Computed values

crystal & symmetry & system & theory & remark & result & experimental value \\
\hline
Zr5NbC5 & C2/m & (010) surface, ending in Zr5NbC5 over Zr5NbC5 & DFT-r2SCAN & - & tensile surface stress averaged over directions 2.7 N/m & - \\
CoAl$_2$ & No. 225 & - & DFT (LDA) & - & lowest optical phonon at the zone centre (negative if imaginary) 287.9 cm⁻¹ & - \\
PbGe & No. 156 & lattice parameters set to SnGe values & DFT-r2SCAN & without LO-TO splitting & highest zone-center phonon 264 cm⁻¹ & - \\
Cu$_2$NiSn & No. 123 & - & WC & - & density of states within about 0.2 eV of the Fermi level 0.435 states/eV per atom; mean Fermi velocity 7.082 10⁵ m/s & - \\
BaCaCuGe3 & Fmmm & - & DFT-r2SCAN & - & states at the Fermi level 0.15 per eV per atom & - \\
hexagonal ZrO & - & - & r2SCAN+rVV10 & - & volume 12.8 Å³ per atom & ZrO (Fm-3m): volume 12.33 Å³/atom (diffraction) \\
LiReBr$_6$ & No. 12 & - & r2SCAN+rVV10 & - & nearest neighbours (Re–Br) 2.45 Å; nearest neighbours (Li–Br) 2.59 Å & - \\
C$_{16}$H$_{13}$BF$_2$O$_3$ & No. 2 & - & r2SCAN+rVV10 & - & electron effective mass 5.80 electron masses & - \\
WMoO6 & Amm2 & - & DFT-HSE06 & - & magnetic moment 0.00 μB per atom & - \\
Na2CaZrSi2O7F2 & P21/c & Al on Si's site, site 4e at 0.35 0.62 0.83 & r2SCAN with HSE06 band edges & further charges may be stable & emission width at 300 K (electron capture at charge 0) 0.84 eV & - \\
Cs$_2$Ac$_2$ZrSe$_6$ & No. 12 & Tm substituting for Ac, under the most favorable growth conditions for the defect & r2SCAN+rVV10 with HSE06 band edges & - & formation energy with Fermi level in mid gap 0.06 eV & - \\
HfFe$_2$Al$_5$ & No. 139 & - & DFT-r2SCAN & - & magnetic moment 0.56 μB per atom & - \\
β-Ga$_2$O$_3$ & - & -0.8% uniaxial deformation along [100] & DFT-r2SCAN & without LO-TO splitting & highest zone-center phonon 762 cm⁻¹ & unstrained Ga2O3 (β, C2/m): highest zone-centre phonon 763 cm⁻¹ (298 K, Ag(10), highest Raman-active mode) \\
MgTl2SiTe4 & I-42m & - & PET-OMat-S (machine-learned potential) & - & formation energy -0.41 eV per atom & - \\
ZrMnP & Pnma & neutral Zr vacancy, Zr-rich & DFT-r2SCAN & - & unrelaxed formation energy 3.27 eV; change of net moment 2.9 μB & - \\
U5O12Cl & Pmma & - & r2SCAN+U & - & electrons per atom (filled shells, U 6d) 1.5; band centre from the valence band top (filled shells, U 6d) -4.00 eV; electrons per atom (filled shells, U 5f) 2.5; band centre from the valence band top (filled shells, U 5f) -1.75 eV; electrons per atom (filled shells, O 2p) 4.5; band centre from the valence band top (filled shells, O 2p) -3.03 eV & - \\